| compound | symmetry | system | measured | theory | result |
|---|---|---|---|---|---|
| ordered Ga0.75Al0.25P | Cm, No. 8 | - | - | SevenNet-0+D3(BJ) (machine-learned potential) | enthalpy of formation -0.45 eV per atom |
| Ca3Ga3Si2SbO14 | P321, No. 150 | +3% biaxial strain in the (0001) plane | - | r²SCAN | effective mass of electrons 0.44 mₑ |
| tetragonal barium tungstate | - | - | - | GGA-PBEsol | volume 16.4 A^3/atom |
| SbF3 | Ama2 | - | volume = 16.76 Å³/atom (diffraction) | r2SCAN+rVV10 | volume 15.5 A^3/atom |
| Sb4O5Br2 | P2_1/c, No. 14 | electrons in the conduction band | - | r2SCAN + spin-orbit coupling | maximum power factor per unit relaxation time (PF/τ) at 300 K 5.0 ×10¹⁰ W/(m K² s); maximum power factor per unit relaxation time (PF/τ) at 900 K 29 ×10¹⁰ W/(m K² s) |
| ordered PtGe0.5Si0.5 | P2_1/c, No. 14 | - | - | r²SCAN | D_calc 12.91 g/cc; decomposition energy (negative if stable) 7 meV per atom; cohesive energy 5.56 eV per atom; D(EF) 0.24 per eV per atom |
| Rb3Pr2HoTe6 | C2/m, No. 12 | - | - | r2SCAN+rVV10 | average Bader charge of Rb 0.78 e; average Bader charge of Pr 1.79 e; average Bader charge of Ho 1.81 e; average Bader charge of Te -1.29 e |
| CsPr2Ag3Te5 | Cmcm, No. 63 | - | - | r2SCAN+rVV10 shifted to the HSE06 gap | refractive index na at 589 nm 3.74; real part of the refractive index for E ∥ b at 589 nm 3.60; refractive index for 589 nm light polarised parallel to the c-axis 3.84 |
| KNaPH | P3m1 | (11-20) surface, 7.4 Å film | - | r2SCAN+D3(BJ)-ATM | E_vac − E_CBM 1.97 eV |
| Sr2Ir3PtGa4 | P-4m2, No. 115 | - | - | r²SCAN | modulus of rigidity 40.9 GPa; Young's modulus (Y) 110 GPa; Poisson ratio 0.35; D_calc 10.7 g/cc; bulk modulus −V(∂P/∂V) 122 GPa; universal anisotropy 0.15 |
| NiCr3(OH)6Cl2 | R-3m, No. 166 | - | - | r2SCAN+U | enthalpy of formation -1.40 eV per atom |
| BaZnS2O8 | P-3, No. 147 | - | - | MACE-MPA-0 (machine-learned potential) | G_Hill 25.68 GPa; modulus of elasticity (Hill average) 63.04 GPa; C11 77.51 GPa; C12 10.45 GPa; C13 25.03 GPa; C33 71.14 GPa |
| MoRhPd2 | R3m, No. 160 | - | - | r²SCAN | CIELAB lightness L* 87; a* 0.00; b* coordinate in CIELAB colour space 0.00; chroma C* 0.00 |
| ilmenite-type TlSbO3 | - | - | - | HSE | electronic dielectric constant 4.07; refractive index 2.02; optical anisotropy Δn 0.060; reflectance in the transparent region below the gap 0.114; electronic polarisability 10.4 Å³ per formula unit |
| MgRuCuSn | F-43m, No. 216 | - | - | PBEsol+DMFT | long-time d-shell moment in the paramagnet (maximum over sites) 0.141 μB; largest unscreened (instantaneous) d-shell local moment 1.366 μB; quasiparticle mass renormalisation 1.163 |
| HgSn3SbP | P21/m | - | - | r2SCAN+rVV10, from the optical spectrum | Drude plasma frequency 3.70 eV |